Simulation summary

compound & space group & system & observed & functional & result \\
\hline
CdSb$_2$ & #98 & at 600 K & - & r2SCAN+rVV10 & lattice thermal conductivity κ$_L$ in the a direction 0.66 W m-1 K-1; lattice thermal conductivity along the b axis 0.66 W m-1 K-1; lattice thermal conductivity κ$_l$ in the c direction 1.2 W m-1 K-1 \\
NaH$_6$TeO$_6$F & #146 & at 300 K & - & r2SCAN+rVV10 & κ$_{lat}$ 2.4 W m-1 K-1; κ$_L$ (isotopically pure) 2.4 W m-1 K-1; polycrystalline lattice thermal conductivity (100 nm grain size) 2.0 W m-1 K-1; lattice component of thermal diffusivity 0.99 mm²/s; C$_V$/V 2.42 MJ/(m³ K); heat-capacity-weighted phonon–phonon linewidth in per cent of frequency 5.2 \\
LiYF4 & I41/a & at 300 K & thermal conductivity = 5.3 W/(m K) (in the basal plane, 300 K), thermal conductivity = 7.2 W/(m K) (along c, 300 K) & DFT (r2SCAN) & lattice thermal conductivity κ$_L$ in the a direction 5.3 W m-1 K-1; lattice thermal conductivity along the b axis 5.3 W m-1 K-1; lattice thermal conductivity κ$_l$ in the c direction 6.6 W m-1 K-1 \\
Ba$_2$ZnWO$_6$ & #225 & at 300 K & - & DFT (r2SCAN) & κ$_{lat}$ 4.5 W m-1 K-1; κ$_L$ (isotopically pure) 4.6 W m-1 K-1; polycrystalline lattice thermal conductivity (100 nm grain size) 3.6 W m-1 K-1; lattice component of thermal diffusivity 1.8 mm²/s; C$_V$/V 2.53 MJ/(m³ K); heat-capacity-weighted phonon–phonon linewidth in per cent of frequency 2.2 \\
gamma-TeO$_2$ & - & at 300 K & TeO2 (paratellurite, P41212): thermal conductivity = 3 W/(m K) (single crystal) & DFT (r2SCAN) & κ$_{lat}$ 2.5 W m-1 K-1; κ$_L$ (isotopically pure) 2.6 W m-1 K-1; polycrystalline lattice thermal conductivity (100 nm grain size) 1.9 W m-1 K-1; lattice component of thermal diffusivity 1.2 mm²/s; C$_V$/V 2.05 MJ/(m³ K); heat-capacity-weighted phonon–phonon linewidth in per cent of frequency 3.0 \\
Li$_2$FeSiO$_4$ & #31 & at 600 K & - & r2SCAN+U & κ$_{lat}$ 4.6 W m-1 K-1; κ$_L$ (isotopically pure) 4.6 W m-1 K-1; polycrystalline lattice thermal conductivity (100 nm grain size) 3.5 W m-1 K-1; lattice component of thermal diffusivity 1.3 mm²/s; C$_V$/V 3.60 MJ/(m³ K); heat-capacity-weighted phonon–phonon linewidth in per cent of frequency 3.5 \\
CuCo$_3$(PO$_4$)$_4$ & #6 & at 300 K & - & r2SCAN+U & lattice thermal conductivity κ$_L$ in the a direction 2.6 W m-1 K-1; lattice thermal conductivity along the b axis 4.6 W m-1 K-1; lattice thermal conductivity κ$_l$ in the c direction 3.0 W m-1 K-1 \\
CuZn$_2$AlS$_4$ & #121 & at 300 K & - & DFT (r2SCAN) & lattice thermal conductivity κ$_L$ in the a direction 12 W m-1 K-1; lattice thermal conductivity along the b axis 12 W m-1 K-1; lattice thermal conductivity κ$_l$ in the c direction 12 W m-1 K-1 \\
AgAlSiS$_4$ & #82 & at 600 K & - & DFT (r2SCAN) & lattice thermal conductivity κ$_L$ in the a direction 1.3 W m-1 K-1; lattice thermal conductivity along the b axis 1.3 W m-1 K-1; lattice thermal conductivity κ$_l$ in the c direction 1.3 W m-1 K-1 \\
ordered Hf$_{0.25}$Zr$_{0.75}$O$_2$ & #121 & at 300 K & - & DFT (r2SCAN) & κ$_{lat}$ 3.6 W m-1 K-1; κ$_L$ (isotopically pure) 3.6 W m-1 K-1; polycrystalline lattice thermal conductivity (100 nm grain size) 3.4 W m-1 K-1; lattice component of thermal diffusivity 1.3 mm²/s; C$_V$/V 2.79 MJ/(m³ K); heat-capacity-weighted phonon–phonon linewidth in per cent of frequency 6.0 \\